Computed values

According to LDA, a nanosheet of W2MoS3Se3 in Cm (2-layer-thick film) has an energy of cleavage of 0.33 J m-2.
At the GFN1-xTB (tight binding) level, SnSi3 in P-4m2 (-2.4% uniaxial strain along [100]) shows a total energy per atom referenced to zero strain of 3.888 meV atom⁻¹ and a σ (uniaxial, tension positive) of -2.237 GPa.
At the GW (G0W0@PBE) level, nordenskiöldine (CaB2SnO6) shows a calculated Eg^dir of 6.642 eV.
At the the Hubbard-I limit (on PBEsol, with multiplets scaled to measurement) level, YbVO4 in Cmcm shows a Hubbard-I lanthanide valency of 3 and an energy to transfer an electron from the filled bands into the 4f shell of 4.2 eV.
According to r²SCAN+U, CaMnO3 in R-3 has an E_form of -2.50 eV per atom. Measurements on CaMnO3 (Pnma) find a formation enthalpy of -1238 kJ/mol, or -2.566 eV/atom (powder).
At the r2SCAN level, NaBC4O8 in Cmcm shows an E_form of -1.52 eV per atom.
According to r2SCAN, YB2C2 in P4/mbm has a mass density of 4.37 g/cm^3, a decomposition energy ΔEd (compound minus competing phases) of -42 meV atom⁻¹ and an electronic DOS g(EF) of 0.18 per eV per atom.
According to HSE06@PBE, antifluorite Na2Se has a calculated electronic band gap of 2.93 eV.
At the PBE, from the optical spectrum level, Li3Hg in P6_3/mmc (wavelength: 300, thickness: 10) shows a ħω_p (Drude) of 5.67 eV.
According to PBEsol, A-type Y2O3 has a harmonic average of the effective mass of holes over crystal directions of 0.869 m_e.
According to r2SCAN, NaCuFe2S4 in I-4 has a mass density of 3.38 g/cm^3, a decomposition energy ΔEd (compound minus competing phases) of 39 meV atom⁻¹ and a cohesion energy of 3.95 eV per atom.
At the r²SCAN+rVV10 level, TiNi2Si2 in I4/mmm shows a mass density of 5.82 g/cm^3, a cohesion energy of 5.53 eV per atom and an electronic DOS g(EF) of 0.69 per eV per atom.
According to r2SCAN, Li6NiZn2Si3 in Cc has a minimum principal-axis plasma energy ħω_p,min of 4.56 eV, a solar absorptivity of a planar surface of 45 %, a localized surface plasmon resonance quality factor −ε1/ε2 at 555 nm of 0.00, a reflectivity at 555 nm of 28 %, a daylight transmittance at a film thickness of 10 nm of 58 % and a reflectance difference between polarizations at 555 nm of 1 points.
According to r2SCAN, KAlS2 in P-43m has a mass density of 1.70 g/cm^3 and a cohesion energy of 3.96 eV per atom.
According to HSE06, RbCdAuSe2 in Cmme has a calculated electronic band gap of 2.55 eV.
According to r²SCAN+rVV10, ThUPdPt5 in P4/mmm has a mass density of 17.85 g/cm^3, a decomposition energy ΔEd (compound minus competing phases) of 17 meV atom⁻¹, a cohesion energy of 6.88 eV per atom and an electronic DOS g(EF) of 0.51 per eV per atom.
According to PET-OMAD-S (machine-learned potential), B2 MgPd has a C11 of 91.06 GPa, a C12 of 100.3 GPa and a C44 of 62.77 GPa.
According to r2SCAN, ZrWN in P3m1 has a bulk modulus B0 of 245 GPa.
At the PBE level, BaNi3As3 in Pm-3n shows a calculated electronic band gap of 0.00 eV.
At the PBEsol0 level, chalcopyrite CuAlS2 in I-42d shows a calculated Eg^dir of 3.724 eV. Experiment gives it a band gap of 3.45 eV.
At the r²SCAN+D3(BJ)-ATM level, a nanosheet of MoSeTe in Pnma (3-layer-thick film) shows an energy of cleavage of 0.31 J m-2.
According to HSE06, BaPb2MgF8 in P4mm has a calculated minimum direct band gap of 5.98 eV, a mass density of 6.54 g/cm^3 and a decomposition energy ΔEd (compound minus competing phases) of 17 meV atom⁻¹.
At the r²SCAN, averaged at 300 K level, Li2SnO3 in C2/c shows a direction-averaged hole mass of 1.96 m_e.
At the r²SCAN+U level, quadruple perovskite SrCu3Fe4O12 shows an E_form of -1.44 eV per atom.
According to PBEsol, α-GaN (+0.8% equibiaxial strain in (11-20)) has a min. optical phonon freq. at Γ (imag. as negative) of 135.7 1/cm, an average ε∞ of 5.924 and a long-wavelength refractive index n∞ averaged over polarisation directions of 2.434. In the lab, unstrained GaN (P63mc) shows a refractive index of 2.33. In the lab, unstrained GaN (wurtzite, P63mc) shows an electronic permittivity of 5.35 (high-frequency).
At the HSE06 level, Tl2CdSiSe4 in I-42m shows a calculated electronic band gap of 1.26 eV.
According to PBEsol, rock-salt NbC in Fm-3m (+2% biaxial strain in the (001) plane) has a cell volume per atom of 11.4 Å³ per atom. In experiments on unstrained NbC (Fm-3m), the volume is 11.16 Å³/atom (diffraction).
At the r2SCAN level, Ba3Bi2ThO9 in Cc (no spin) shows an E_form of -2.54 eV per atom.
According to r2SCAN, BaMgMn4As4 in I-4m2 has a maximum local magnetic moment of 3.96 μ_B, a saturation magnetization of 0.00 T and a magnetic energy difference ΔE = E_other − EFM (lowest-energy other order) of -445.6 meV per magnetic atom.
At the LDA level, LiH in Fm-3m (under an applied pressure of 5 GPa) (remark: without LO-TO splitting) shows a highest phonon wavenumber at q = 0 (without LO–TO splitting) of 751 1/cm. When LiH (Fm-3m) at ambient pressure is measured, the highest zone-centre phonon is 592.4 cm⁻¹.
At the r2SCAN level, Ba5Zn2Ga3Pb in P-6m2 shows a bulk resistivity at room temperature of 56.8 μΩ-cm.
At the PBEsol level, MgHgCd in I4mm shows a calculated electronic band gap of 0.00 eV.